{"formula": "RbBe2P3O10", "sg": "C2/c", "case": "holes", "xc": "r2SCAN+SOC", "remark": "The holes are so heavy that they may hop rather than move in bands, which the calculation assumes", "Seebeck coefficient at 600 K (doping 1e+18 per cm³) [μV/K]": 799, "Seebeck coefficient at 600 K (doping 1e+19 per cm³) [μV/K]": 600, "Seebeck coefficient at 600 K (doping 1e+20 per cm³) [μV/K]": 401, "Seebeck coefficient at 600 K (doping 1e+21 per cm³) [μV/K]": 196}
{"formula": "La3ZnAlSe7", "sg": "P6_3", "xc": "r2SCAN+rVV10", "electron mass (in the ab plane) [m_e]": 0.80, "electron mass (along c) [m_e]": 2.0}
{"formula": "SiC2N4", "sg": "Pn-3m", "case": "ruthenium substituting for silicon, 1 in every 8 substituted", "xc": "DFT (r2SCAN)", "substitution energy [eV]": 6.68}
{"formula": "PrFe2Ge2", "sg": "I4/mmm", "xc": "DFT (r2SCAN)", "reflectance (450 nm) [%]": 39, "reflectance (550 nm) [%]": 44, "reflectance (633 nm) [%]": 47, "reflectance (650 nm) [%]": 48}
{"formula": "BaRuAl4", "sg": "Pmma", "xc": "DFT (r2SCAN)", "field gradient Vzz (Ba) [×10²¹ V/m²]": -7.87, "field gradient's asymmetry (Ba)": 0.17, "quadrupole coupling size (Ba) [MHz]": 44.9, "highest NQR line (Ba) [MHz]": 22.6, "field gradient Vzz (Ru) [×10²¹ V/m²]": 5.30, "field gradient's asymmetry (Ru)": 0.05}
{"formula": "RbUI6", "sg": "C2/m", "xc": "r2SCAN+rVV10 shifted to the HSE06 gap", "calculated onset above band gap [eV]": 0.29, "onset of direct absorption at 10 per μm [eV]": 2.08, "direct absorption at 589 nm [per μm]": 11, "efficiency of an ideal solar cell 0.5 μm thick by direct absorption [%]": 23.0}
{"formula": "Ca2Ni4Ga3Si", "sg": "P-4m2", "xc": "DFT (r2SCAN)", "mean Bader charge (Ca) [e]": 1.40, "mean Bader charge (Ni) [e]": -0.62, "mean Bader charge (Ga) [e]": -0.07, "mean Bader charge (Si) [e]": -0.09}
{"formula": "α-ZnP2", "sg": "P43212", "case": "C on P's site, site 8b at 0.01 0.02 0.37", "xc": "r2SCAN with HSE06 band edges", "emission width at 300 K (electron capture at charge 0) [eV]": 0.24}
{"formula": "K3V(O2)4", "sg": "I-42m", "xc": "DFT (r2SCAN)", "bulk modulus [GPa]": 40}
{"formula": "VNiIrPt", "sg": "Pmmm", "xc": "DFT-PBEsol", "net moment [μB per atom]": 0.07}
{"formula": "Cs2SrI4", "sg": "C2/m", "xc": "r2SCAN+rVV10", "energy above hull [meV/atom]": 13, "cohesive energy [eV/atom]": 3.20, "density [g/cm³]": 4.26, "formation energy with spin-orbit coupling [eV/atom]": -1.851}
{"formula": "β-BaB2O4 (11-20)/tetragonal potassium tetrachloropalladate(II) (100)", "xc": "r2SCAN+rVV10", "work of separation [J/m²]": 0.481, "shortest distance across [Å]": 2.48, "interface dipole [eV]": 0.539}
{"formula": "delafossite CuRhO2", "sg": "R-3m", "xc": "Boltzmann transport at a constant relaxation time (r2SCAN's bands fitted to HSE06's, with spin-orbit coupling)", "peak power factor with electrons at 600 K for 10 fs [μW/(cm K²)]": 56.7, "peak power factor with electrons at 600 K for 10 fs along the best axis [μW/(cm K²)]": 56.8, "peak power factor with holes at 600 K for 10 fs [μW/(cm K²)]": 54.2, "peak power factor with holes at 600 K for 10 fs along the best axis [μW/(cm K²)]": 74.6, "conductivity mass with 10²¹ electrons per cm³ at 600 K [mₑ]": 0.67, "Seebeck coefficient with 10²¹ electrons per cm³ at 600 K from the bands alone [μV/K]": -115}
{"formula": "Cu(SCN)2", "sg": "P-1", "xc": "r2SCAN+rVV10 and HSE06", "highest polar longitudinal frequency [cm-1]": 2204}
{"formula": "Zr4Ru3Zn", "sg": "Pmmm", "xc": "DFT (r2SCAN)", "resistivity times mean free path along worst axis [×10⁻¹⁶ Ω m²]": 28.8}
{"formula": "Tl2U3TiO12", "sg": "R-3m", "xc": "hybrid DFT (HSE06)", "calculated band gap [eV]": 3.51}
{"formula": "AlPO4", "sg": "P3_2", "xc": "DFT (r2SCAN)", "electronic permittivity by r2SCAN": 2.29, "experiment": "AlPO4 (P3221): electronic permittivity = 2.32 (in the basal plane, optical value quoted from Weber's handbook)"}
{"formula": "Ta2Nb3VC6", "sg": "P3m1", "xc": "DFT-PBEsol", "volume [Å³ per atom]": 10.6}
{"formula": "Na2SrSn3O8", "sg": "R3m", "xc": "DFT (r2SCAN)", "electron density of states mass [m_e]": 0.35, "effective density of conduction states at 300 K [per cm³]": 5.3e+18, "distance to the next conduction band [eV]": 3.20, "hole mass [m_e]": 10, "hole density of states mass [m_e]": 20, "effective density of valence states at 300 K [per cm³]": 2.3e+21}
{"formula": "2H-WSe2", "sg": "P6_3/mmc", "case": "pair made of a selenium vacancy and a hydrogen interstitial", "xc": "hybrid DFT (HSE06)", "remark": "shallow levels aren't counted", "highest stable charge [e]": 1, "lowest stable charge [e]": -1}
{"formula": "Ti3PdAl2C", "sg": "Fd-3m", "xc": "DFT (r2SCAN)", "absorption of a small sphere in water (400 to 700 nm) [μm²/μm³]": 16, "absorption of a small sphere in water (700 to 1350 nm) [μm²/μm³]": 5.2}
{"formula": "Hf3Co", "sg": "Cmcm", "case": "neutral hafnium vacancy (15-fold site), cell size N_atoms = 24", "xc": "DFT (r2SCAN)", "density of states within about 0.4 eV of the Fermi level [states/eV per atom]": 1.033}
{"formula": "Mg3Zn3S2Te2Se2", "sg": "Cm", "xc": "DFT (r2SCAN)", "density [g/cm³]": 4.076, "mean distance to the nearest neighbour [Å]": 2.474, "lattice constant a [Å]": 18.02, "lattice constant b [Å]": 4.158, "lattice constant c [Å]": 8.353, "β of the conventional cell [°]": 103.7}
{"formula": "LaLuV2O8", "sg": "I-4m2", "xc": "HSE06+BSE", "remark": "doubtful", "binding energy of the lowest direct exciton [eV]": 1.122, "energy of the lowest bright exciton [eV]": 3.886, "refractive index at 589 nm with excitons": 2.149}
{"formula": "Ca2CoIr3", "sg": "R-3m", "xc": "hybrid DFT (HSE06)", "calculated band gap [eV]": 0.00}
{"formula": "ScIn3S6", "sg": "R3", "case": "holes", "xc": "HSE06+SOC", "Seebeck coefficient at 600 K (doping 1e+18 per cm³) [μV/K]": 739, "Seebeck coefficient at 600 K (doping 1e+19 per cm³) [μV/K]": 541, "Seebeck coefficient at 600 K (doping 1e+20 per cm³) [μV/K]": 345, "Seebeck coefficient at 600 K (doping 1e+21 per cm³) [μV/K]": 165}
{"formula": "TiMoC2", "sg": "R3m", "xc": "DFT (r2SCAN)", "quadrupole coupling size (Mo) [MHz]": 3.89, "highest NQR line (Mo) [MHz]": 1.17}
{"formula": "CuSO4", "sg": "Pnma", "xc": "DFT (r2SCAN)", "hole mass (along c) [m_e]": 2.6, "hole mass (along b) [m_e]": 9.1, "hole mass (along a) [m_e]": 18}
{"formula": "CaMgAg4Ga2", "sg": "R-3m", "xc": "DFT (r2SCAN)", "unscreened plasma energy of free electrons [eV]": 6.34, "least unscreened plasma energy over polarisations [eV]": 5.49, "lowest plasmon [eV]": 10.80, "plasmonic quality −ε1/ε2 at 633 nm": 0.96, "sunlight absorbed by an opaque piece [%]": 28, "daylight through a 10 nm film [%]": 33}
{"formula": "stetindite (CeSiO4)", "case": "holes", "xc": "r2SCAN+SOC", "highest power factor over relaxation time (300 K) [×10¹⁰ W/(m K² s)]": 34, "highest power factor over relaxation time (600 K) [×10¹⁰ W/(m K² s)]": 61, "highest power factor over relaxation time (900 K) [×10¹⁰ W/(m K² s)]": 77}
{"formula": "amorphous Si0.72Ca0.17Y0.11O1.291N0.323", "xc": "r2SCAN+rVV10", "remark": "a learned potential made the glass", "density [g/cm³]": 3.00}
{"formula": "Li2PdF5", "sg": "Cmcm", "xc": "DFT (r2SCAN)", "nearest neighbours (Li–F) [Å]": 1.89, "nearest neighbours (Pd–F) [Å]": 1.95}